DFT results

MoS8V3 [Cm] (at 600 K) was studied in r2SCAN+rVV10 (remark: metallic, and in good metals electrons carry most of the heat; the lattice part leaves out scattering by electrons, so may be too high), where its phonon thermal conductivity equals 16 W m-1 K-1, its isotope-pure lattice thermal conductivity (LTC) equals 16 W m-1 K-1, its lattice thermal conductivity at a grain size of 100 nm equals 11 W m-1 K-1, its phonon thermal diffusivity equals 7.1 mm²/s, its CV equals 2.26 MJ/(m³ K) and its anharmonic phonon line width in % of frequency (heat-capacity-weighted average) equals 1.0.
A neutral Cu vacancy (site 2 of 3) in InCu3Ga4O8 [Pmm2] (32-atom cell) was studied in HSE06 hybrid DFT, where its calculated widest gap in the density of states around EF equals 0.655 eV and its calculated E_LUMO − E_HOMO equals 0.000 eV.
In6S7 [P21/m] (on the r2SCAN structure) was studied in LAK, where its calculated band gap equals 0.68 eV. In experiments on it, the band gap is 0.93 eV (optical band-edge spectroscopy).
Ge4Nb3Ti4 [Immm] was studied in DFT (PBEsol), where its ΔEf equals -0.46 eV atom⁻¹.